Computed values

Compound, Symmetry, Theory, Entropy of lattice vibrations at 50 K [J/(mol K)], Entropy of lattice vibrations at 100 K [J/(mol K)], Entropy of lattice vibrations at 200 K [J/(mol K)], Entropy of lattice vibrations at 298 K [J/(mol K)], Entropy of lattice vibrations at 600 K [J/(mol K)], Entropy of lattice vibrations at 1000 K [J/(mol K)], measured
CuSbAs2, I-42d, r2SCAN+rVV10, 20.8, 56.0, 111.2, 148.0, 216.0, 266.4, -
In6Se7, P21/m, r2SCAN+rVV10, 100, 242, 437, 560, 784, 949, -
Cu3B7O13Br, F-43c, r2SCAN meta-GGA, 24, 74, 187, 298, 586, 854, -
BaPdP2O8, C2/m, r2SCAN meta-GGA, 20, 60, 142, 212, 376, 515, -
Mn3Sr2Sb2O2, I4/mmm, r2SCAN meta-GGA, 33.3, 104.4, 221.4, 302.4, 452.7, 566.1, -
Al8Fe4Zr, I4/mmm, r2SCAN meta-GGA, 9, 60, 190, 295, 506, 667, -
ZnCu2SiTe2Se2, C2, r2SCAN meta-GGA, 41.6, 113.6, 222.4, 294.4, 429.6, 530.4, -
NiMgSrH4, P213, r2SCAN meta-GGA, 10.5, 35.0, 79.1, 114.8, 199.5, 275.8, -
melilite-type CuSr2Si2O7, -, r2SCAN meta-GGA, 25, 77, 174, 252, 424, 565, -
Bi2(SO4)3, C2/c, r2SCAN meta-GGA, 44, 121, 250, 350, 578, 774, -
Co4Nb4Si7, I4/mmm, r2SCAN meta-GGA, 10, 68, 213, 333, 574, 760, -
bcc V, -, r2SCAN meta-GGA, 2.4, 9.1, 22.0, 31.0, 47.8, 60.4, "standard entropy = 28.9 J/(mol K) (298.15 K, evaluated compilation)"
Co2Sr5N4, P4/ncc, r2SCAN meta-GGA, 32, 108, 236, 327, 505, 641, -
SnBiAgS3, P21/m, r2SCAN+rVV10, 51.6, 112.2, 198.6, 254.4, 356.4, 432.6, -
LaC6N9, Cmcm, r2SCAN meta-GGA, 34, 102, 222, 314, 512, 685, -
Bi4O9B2, P21/c, r2SCAN meta-GGA, 45, 123, 255, 357, 572, 750, -
ScAsS3, Pnma, r2SCAN+rVV10, 15.0, 44.0, 101.0, 143.5, 226.0, 288.5, -
Ti2MgO4, Imma, r2SCAN+U, 3.5, 19.6, 67.9, 114.8, 219.1, 304.5, -
LiKSe, P4/nmm, r2SCAN meta-GGA, 11.7, 36.3, 75.0, 101.7, 152.1, 189.9, -
Pt8Co, I4/mmm, r2SCAN meta-GGA, 42.3, 132.3, 265.5, 351.0, 504.9, 619.2, -
SnCoS, P21/c, r2SCAN meta-GGA, 5.1, 21.6, 54.9, 80.4, 129.6, 167.1, -
Zr3O3N2, Cm, r2SCAN meta-GGA, 6.4, 31.2, 90.4, 144.8, 263.2, 360.0, -
TiRhSn, Cm, r2SCAN meta-GGA, 7.8, 29.7, 68.4, 95.7, 146.1, 183.9, -
In8RhLa2, P4/mmm, r2SCAN meta-GGA, 84, 214, 386, 492, 681, 821, -
PdCaTeO6, P-31c, r2SCAN meta-GGA, 9.0, 34.2, 96.3, 153.9, 285.3, 393.3, -
PtYP, P-6m2, r2SCAN meta-GGA, 13.2, 39.3, 78.9, 105.9, 156.0, 193.8, -
KHoW2O8, C2/c, r2SCAN meta-GGA, 20, 72, 173, 254, 431, 576, -
Sn4Pt, Ccce, r2SCAN meta-GGA, 37.0, 97.0, 175.0, 223.0, 309.0, 372.5, -
In2Bi4S9, P-3c1, r2SCAN+rVV10, 93, 225, 429, 566, 819, 1010, -
CaFe2As2, I4/mmm, r2SCAN meta-GGA, 19.0, 59.0, 125.5, 171.0, 255.0, 318.5, -
MgCdTe2, Cm, r2SCAN+rVV10, 36.0, 76.8, 134.4, 171.6, 240.0, 290.4, -
PbGeP2O8, C2/c, r2SCAN meta-GGA, 22, 61, 140, 210, 370, 509, -